Calculated properties

Ag16Ge7O20(CO4) in P1, (001)-oriented surface
functional: r²SCAN
E_surf: 0.66 J m-2

InPO4 in Cmmm, +3.6% shear strain between [010] and [100]
functional: DFT-LDA
theoretical min. direct gap: 1.288 eV

Fr3V3O8 in P-3m1
functional: HSE
largest magnitude of the magnetisation integrated over one V-centred atomic sphere: 1.54 μ_B

Zr2MnIr in P4/mmm
functional: r²SCAN
density ρ: 9.83 g cm⁻³

LiMoO2(AsO4) in P21
functional: r²SCAN
valence-band separation Ev1 − Ev2: 0.03 eV

cristobalite SiO2 in P41212
functional: r²SCAN
mean atoms-in-molecules (AIM) charge on Si: 3.37 e
mean atoms-in-molecules (AIM) charge on O: -1.68 e

Zn2TaN3 in Cmc21
functional: r²SCAN
highest thickness-shear piezoelectric coupling K²: 3.4 %
maximum clamped-film piezoelectric constant e31,f: 0.75 C m⁻²
highest piezoelectric harvester figure of merit: 4.9 GPa

MnGaNbO6 in P42nm
functional: r2SCAN+U
F_vib(50 K): 73 meV per atom
F_vib(100 K): 73 meV per atom
F_vib(200 K): 66 meV per atom
F_vib(298 K): 53 meV per atom
F_vib(600 K): -23 meV per atom
F_vib(1000 K): -177 meV per atom

Mg2ZnMoN4 in I-42m
functional: HSE
theoretical band gap Eg: 2.75 eV

A15 Nb3Os in Pm-3n
functional: r²SCAN
mean atomic volume: 17.0 Å3/atom
experimental value: volume = 16.93 Å³/atom (diffraction)

Sc6NiSi2 in P-62m
functional: r²SCAN
density ρ: 3.58 g cm⁻³

Mg2PbSnSe4 in Pmm2
functional: HSE
mean atomic volume: 24.7 Å3/atom

NiTi3Sn2(PO4)6 in R3
functional: r2SCAN+U
effective hole mass along the crystallographic c axis: 8.6 mₑ

Na3Ba2EuBiSb2 in Amm2
functional: r2SCAN+rVV10
Eu spin moment magnitude (with SOC): 6.93 μ_B
spin contribution to the total magnetic moment with SOC: 6.98 μB per formula unit

InP in P42/mnm, (001)-oriented surface, 14.6 Å film
functional: r2SCAN+D3(BJ)
surface ionisation energy: 5.31 eV
experimental value: InP (F-43m): surface ionisation energy = 5.75 eV

Ag3AlP2 in Ibam
functional: r2SCAN+rVV10
E_f: -0.09 eV atom⁻¹

C8H12N12 in P21/c
functional: r2SCAN+rVV10
elastic tensor component C46: -5.6 GPa

Mn3Nb(PO4)4 in P1
functional: r2SCAN+U
electron effective mass me* at 3° to [1−10]: 7.3 mₑ

KH2PO2 in C2/c
functional: r2SCAN+rVV10
mean atomic volume: 13.5 Å3/atom
experimental value: volume = 14.32 Å³/atom (296 K, diffraction)

I-42d MgGeAs2(001) on Fm-3m SrS(100)
functional: r2SCAN+rVV10 with HSE06 band edges
VBO (MgGeAs2 relative to SrS): 2.15 eV
CBO (MgGeAs2 relative to SrS): 0.246 eV

VOF2 in P1
functional: r2SCAN+U
3d-projected electron count per V site in the occupied bands: 2.9
occupied V 3d band center relative to the valence band maximum: -3.42 eV
2p-projected electron count per O site in the occupied bands: 4.6
occupied O 2p band center relative to the valence band maximum: -3.42 eV
2p-projected electron count per F site in the occupied bands: 5.6
occupied F 2p band center relative to the valence band maximum: -4.66 eV

ScMgZnAl in F-43m
functional: r²SCAN
wavelength at the reflectance minimum: 620 nm
dip reflectance: 46 %

WC-type MoP(10-11) on top of trigonal La2O3(01-11)
functional: r2SCAN+rVV10
remark: this method failed a lab check: work of separation
work per unit area to separate the interface into two free surfaces: 1.36 J m-2

CsLiFeS2 in Cmme
functional: r2SCAN shifted to the HSE06 gap
theoretical absorption onset relative to the band gap: 0.23 eV
photon energy at which the direct absorption coefficient reaches 10 μm⁻¹: 2.49 eV
direct absorption coefficient at 589 nm: 0.00 per μm
η_max of an ideal 0.5 μm thick solar cell (direct transitions only): 14.9 %